First-principles data

Compound  Symmetry  Case  Method  Result  experiment
ordered Mg0.5Hg0.5S  R-3m, No. 166  -  WC  elastic modulus C44 -1.68 GPa  -
CaPdRuGe2  I-4m2, No. 119  -  MACE-MPA-0 (machine-learned potential)  elastic modulus C44 38.36 GPa; ν_VRH 0.321; polycrystalline P-wave velocity 4.522 km s⁻¹; transverse wave speed c_T in a polycrystalline solid 2.322 km s⁻¹; elastic-constant Debye temperature T_D 291.8 K  -
La2CrAlO6  P4/mmm, No. 123  on the lattice of Ac2CrAlO6  DFT (r2SCAN)  elastic modulus C44 114.1 GPa; largest atomic spin magnetic moment 2.487 μ_B; ν_VRH 0.220; polycrystalline P-wave velocity 7.044 km s⁻¹; transverse wave speed c_T in a polycrystalline solid 4.219 km s⁻¹; elastic-constant Debye temperature T_D 609.2 K  -
LaAgAuGa2  P4/nmm  -  MACE-MPA-0 (machine-learned potential)  elastic modulus C44 26.22 GPa; ν_VRH 0.368; polycrystalline P-wave velocity 3.485 km s⁻¹; transverse wave speed c_T in a polycrystalline solid 1.590 km s⁻¹; elastic-constant Debye temperature T_D 191.2 K  -
B2 YZn  Pm-3m  -  DFT (PBEsol)  elastic modulus C44 47.06 GPa; ν_VRH 0.277; polycrystalline P-wave velocity 4.381 km s⁻¹; transverse wave speed c_T in a polycrystalline solid 2.434 km s⁻¹; elastic-constant Debye temperature T_D 288.8 K  C44 = 47.3 GPa (single crystal, single-crystal measurement), Debye temperature = 307 K (from the elastic constants, on a single crystal)
Zr3Ti2Ag  P4/mmm, No. 123  -  EAM (force field)  elastic modulus C44 57.84 GPa; ν_VRH 0.369; polycrystalline P-wave velocity 4.756 km s⁻¹; transverse wave speed c_T in a polycrystalline solid 2.164 km s⁻¹; elastic-constant Debye temperature T_D 266.1 K  -
Cd3HgZn2S6  P3m1, No. 156  -  Stillinger-Weber (force field)  elastic modulus C44 30.68 GPa; ν_VRH 0.294; polycrystalline P-wave velocity 4.899 km s⁻¹; transverse wave speed c_T in a polycrystalline solid 2.647 km s⁻¹; elastic-constant Debye temperature T_D 309.1 K  -
Al5As3Sb2  R3m  -  PET-MAD-S 1.6+D3(BJ) (machine-learned potential)  elastic modulus C44 31.06 GPa; ν_VRH 0.268; Vickers hardness predicted by an empirical model 5.115 GPa; polycrystalline P-wave velocity 5.173 km s⁻¹; transverse wave speed c_T in a polycrystalline solid 2.913 km s⁻¹; elastic-constant Debye temperature T_D 329.6 K  -